technetium(III) bromide [#148] was studied in r²SCAN+rVV10, where its maximum local magnetic moment equals 1.54 μ_B, its saturation magnetization equals 0.22 T and its lowest energy among non-FM spin configurations, referenced to FM equals 1 meV per magnetic atom.
hexagonal rhenium diboride was studied in GGA-PBEsol, where its C33 equals 1081 GPa, its C44 equals 278.5 GPa, its Poisson's ratio (Voigt–Reuss–Hill average) equals 0.187, its longitudinal wave velocity of the polycrystalline aggregate equals 7.640 km/s, its polycrystalline transverse sound velocity equals 4.740 km/s and its Debye temperature from elastic constants equals 747.1 K. In the lab, it shows a C33 of 1023 GPa (hexagonal ReB2 type, 295 K, resonant ultrasound spectroscopy), a C44 of 269 GPa (hexagonal ReB2 type, 295 K, resonant ultrasound spectroscopy), a Poisson's ratio of 0.163 (polycrystal, 300 K, resonant ultrasound spectroscopy) and a Debye temperature of 731 K (hexagonal ReB2 type, 295 K, from elastic constants, resonant ultrasound spectroscopy).
Na3TlTe3 [#221] was studied in GGA-PBE, where its Voigt–Reuss–Hill shear modulus equals 5.51 GPa, its Hill-averaged Young's modulus equals 15.21 GPa, its C11 equals 44.03 GPa, its C12 equals 9.94 GPa, its C44 equals 1.95 GPa and its highest Gamma-point phonon wavenumber of the calculated cell equals 156.9 cm^-1.
CsMoCl4 [Amm2] was studied in r²SCAN+U, where its maximum local magnetic moment equals 2.08 μ_B, its saturation magnetization equals 0.00 T and its lowest energy among non-FM spin configurations, referenced to FM equals -39 meV per magnetic atom.
CaCuGa [#44] (pair: Cu Ga) was studied in PET-MAD, in a cluster expansion on structures that the potential relaxed and DFT didn't, where its order–disorder transition temperature from an MLIP-based cluster expansion equals 590 K, its temperature of complete disorder from a cluster expansion fitted to a machine-learned potential equals 640 K, its fraction of antisite defects at 1000 K (ML potential cluster expansion) equals 50 % and its ordering energy from an MLIP-based cluster expansion equals 28 meV/atom.
ordered In0.5Sc0.5N [#160] was studied in GGA-PBEsol, where its ε(0) equals 12.6.
Within r²SCAN, YMgPb [#139] is found to have a net magnetic moment μ of 0.00 μB per atom.
gamma titanium monoaluminide was studied in PET-OMAD-S (machine-learned potential), where its volume per atom equals 15.8 A^3/atom.
AlBPSb [P3m1] (at 6 GPa) was studied in r²SCAN, where its hole effective mass mh* harmonically averaged over directions equals 0.290 m₀.
Within r²SCAN+rVV10, NiHf2S4 [#8] is found to have a volume per atom of 18.7 A^3/atom.
Al4Te2SeS [#156] ((0001) plane strained biaxially by -3%) was studied in GW (G₀W₀@PBEsol), where its calculated minimum vertical band gap equals 2.218 eV.
YZr3P4 [#221] was studied in a learned potential, quasi-harmonic to first order, on a structure that the potential relaxed and DFT didn't, where its thermal expansion coefficient along the c axis at 300 K from a machine-learned potential equals 8.3 ppm/K.